According to r²SCAN+rVV10 and HSE06, CsEuBr3 (No. 62) has a position of the strongest infrared absorption band of 149 cm-1, a highest infrared intensity among the vibrational modes of 78.3 km/mol, a sum of infrared (IR) band intensities of 360 km/mol and a highest infrared-active longitudinal optical mode frequency of 176 cm-1.
According to DFT-r2SCAN, Rb3Li2AuF9 (P-3m1) has a CBM effective mass of 7.80 m₀.
At the DFT-r2SCAN level, TaFe2Ru (No. 216) shows a computed VBM–CBM gap of 0.00 eV.
At the DFT-r2SCAN level, L10 NiPt shows a formation energy of -0.13 eV per atom. Experiment gives Pt0.5Ni0.5 (alloy, Fm-3m) a formation enthalpy of -9.264 kJ/mol (298 K, solid solution, from solid Pt and Ni).
At the r²SCAN with HSE06 band edges level, V_As in ZnSnAsP (No. 24) (at the allowed chemical potentials that minimize its formation energy) (remark: further charges may be stable) shows an energy of defect formation with the Fermi level at the gap centre of 1.23 eV.
According to r²SCAN+rVV10, ScSiTeSe2 (No. 2) has a magnetization M of 0.00 μB/atom.
According to DFT-r2SCAN, Na2Lu(CO3)(PO4) (No. 11) has an electric field gradient V_zz at Na of -0.91 ×10²¹ V/m², an EFG asymmetry parameter η at the Na site of 0.51, a magnitude of the Na quadrupole coupling constant of 2.30 MHz, a max. NQR freq. (Na) of 1.20 MHz, an electric field gradient V_zz at Lu of 18.0 ×10²¹ V/m² and an EFG asymmetry parameter η at the Lu site of 0.14.
At the r²SCAN+rVV10 level, Cs3GeSe3 (No. 15) shows an effective hole mass parallel to a of 1.2 m₀, a hole effective mass along the b axis of 2.2 m₀ and an out-of-plane hole effective mass (⊥ ab) of 3.2 m₀.
According to DFT-HSE06, NaHgCl3 (Pnma) has a computed VBM–CBM gap of 3.90 eV.
At the MACE-MPA-0+D3(BJ) (machine-learned potential) level, C30H15IN9 (P1) (at 2 GPa) shows a mean atomic volume of 11.2 Å3/atom. Experimentally, C30H15IN9 (P1) at ambient pressure has a volume of 12.37 Å³/atom (298 K, diffraction).
According to PBEsol+D4, CeAs5 (No. 11) has a DOS within ~0.4 eV of E_F of 1.620 states/eV per atom, a degree of spin polarisation around E_F of 33.88 % and a highest spin moment of any atom of 0.395 μ_B.
At the DFT-r2SCAN level, CaNi4SbAs2 (No. 123) shows a reflectance (λ = 450 nm) of 42 %, a reflectance (λ = 550 nm) of 44 %, a reflectance (λ = 633 nm) of 49 % and a reflectance (λ = 650 nm) of 49 %.
According to SCAN, W5MoN6 (No. 189) has a computed VBM–CBM gap of 0.00 eV.
At the r²SCAN + SOC level, Ag9BS6 (No. 1) shows a SOC-induced valence-band spin splitting of 35 meV, an energy separation of the spin-split conduction bands of 0.00 meV and a conduction band spin splitting parameter α_c of 0.06 eV Å.
According to r²SCAN+rVV10, Ba3GaSb (No. 12) has a K_0 of 22 GPa.
According to DFT-r2SCAN, Al2NP (No. 156) (-0.8% equibiaxial strain in (11-20)) has a mean atomic volume of 14.8 Å3/atom.
At the r²SCAN+rVV10 with HSE06 band edges level, hexagonal K3P(0001)/hexagonal SrIn2P2(0001) shows a VBO (K3P − SrIn2P2) of -0.39 eV and a CBO (K3P − SrIn2P2) of -0.52 eV.
At the DFT-r2SCAN level, Mn2NbSi (No. 225) shows a Mn 3d electron count per atom (filled states) of 5.8, a centre of gravity of the occupied Mn 3d states with respect to the Fermi energy of -2.73 eV, a Nb 4d electron count per atom (filled states) of 4.5, a centre of gravity of the occupied Nb 4d states with respect to the Fermi energy of -2.89 eV, a Si 3p electron count per atom (filled states) of 3.2 and a centre of gravity of the occupied Si 3p states with respect to the Fermi energy of -4.22 eV.
According to DFT-r2SCAN, AuRh2Te4 (C2/m) has an interband imaginary permittivity ε″ at 0.5 eV of 28, an interband imaginary permittivity ε″ at 0.75 eV of 30, an interband imaginary permittivity ε″ at 1 eV of 30, an interband imaginary permittivity ε″ at 1.25 eV of 27, an interband imaginary permittivity ε″ at 1.5 eV of 23 and an interband imaginary permittivity ε″ at 2 eV of 24.
According to DFT-PBEsol, BaCaAg2As2 (No. 164) (biaxially strained by +2% in the (11-20) plane, cell otherwise fixed) has a lowest ω_opt(Γ) (< 0 if imaginary) of 34.48 cm-1.
According to DFT-r2SCAN, MgTiPt (No. 164) has an unscreened Drude plasma energy of 3.03 eV, a lowest of the three principal unscreened plasma energies of 2.36 eV, a lowest bulk plasmon energy of 13.68 eV, a plasmonic figure of merit −ε′/ε″ at 633 nm of 0.14, a solar absorptivity of the opaque material of 42 % and a daylight transmission at 10 nm thickness of 24 %.
At the DFT-r2SCAN level, ZrRh3In2 (No. 65) shows a Re ε_r at 633 nm wavelength of 6.4 and an Im(ε) at 633 nm of 18.
According to r²SCAN + SOC, FeNi4Pt3 (No. 71) has a spin magnetization μ₀M of 0.88 T.
According to DFT-r2SCAN, LiPdPb (No. 194) has an unscreened Drude plasma energy of 6.55 eV, a lowest of the three principal unscreened plasma energies of 6.38 eV, a lowest bulk plasmon energy of 8.78 eV, a plasmonic figure of merit −ε′/ε″ at 633 nm of 1.5, a solar absorptivity of the opaque material of 29 % and a daylight transmission at 10 nm thickness of 40 %.
At the r²SCAN+U level, SrAg3Mn4O12 (Im-3) shows an absorption cross section per unit volume of a small sphere in water from 400 to 700 nm of 14 μm²/μm³ and an absorption cross section per unit volume of a small sphere in water from 700 to 1350 nm of 15 μm²/μm³.
At the r²SCAN+rVV10 shifted to the HSE06 gap level, Ga2SeS2 (No. 109) shows a static index of refraction (electronic only) of 2.31, a high-frequency dielectric constant ε_∞ of 5.35, a refractive index at a wavelength of 589 nm of 2.42, a Δn(λ → ∞) of 0.013, a birefringence at 589 nm of 0.007 and a constringence of 17.
At the r²SCAN+rVV10 with HSE06 band edges level, a film of tetragonal NbP(001) on orthorhombic Ag2O3(010) (remark: this method failed a lab check: a barrier's change between two metals on one substrate) shows a φ_Bn of 0.347 eV and a φ_Bp of 1.35 eV.
According to r²SCAN+rVV10, the (0001) surface plane of Cs2NaPt3IrTe6 (No. 166) (remark: may be polar) has a surface energy per unit area of 0.38 J/m2.
According to DFT-r2SCAN, Y4RuIr3 (No. 139) has a formation energy of -0.74 eV per atom.
According to r²SCAN+rVV10 with HSE06 band edges, cubic PbTiO3(100)/cubic BN(100) has a VBO (PbTiO3 − BN) of -0.70 eV and a CBO (PbTiO3 − BN) of -3.78 eV.
At the HSE06 + SOC level, p-type transport in hexagonal CaAl2O4 shows a Seebeck coefficient at 600 K and a carrier concentration of 1e+18 cm⁻³ of 730 μV K⁻¹, a Seebeck coefficient at 600 K and a carrier concentration of 1e+19 cm⁻³ of 532 μV K⁻¹, a Seebeck coefficient at 600 K and a carrier concentration of 1e+20 cm⁻³ of 334 μV K⁻¹ and a Seebeck coefficient at 600 K and a carrier concentration of 1e+21 cm⁻³ of 145 μV K⁻¹.
According to DFT-r2SCAN, Sc3Fe2Sn4 (C2/m) has a DOS at E_F of 0.45 per eV per atom.